DFT results

compound	symmetry	functional	remark	result	experiment
rock-salt indium(II) telluride	-	DFT (r2SCAN)	-	volume per atom 30.2 Å³/atom	volume 29.22 Å³/atom (diffraction)
Pb2ZnSTe2	P-3m1, #164	PET-OMAD-S (machine-learned potential)	without LO-TO splitting	highest optical phonon frequency at Γ 220 1/cm	-
Al2O2ClF	P-1, #2	r2SCAN+rVV10	-	mass per unit volume 2.86 g/cm^3; energy above the lowest-energy combination of other phases 34 meV per atom; cohesive energy 5.68 eV per atom	-
ZnHfSe3	Cmc21, #36	a calculation of effective masses (r2SCAN on HSE06+D3's structure, without spin-orbit coupling)	-	energy separation between the VBM and the opposite-spin valence band edge 0.00 eV	-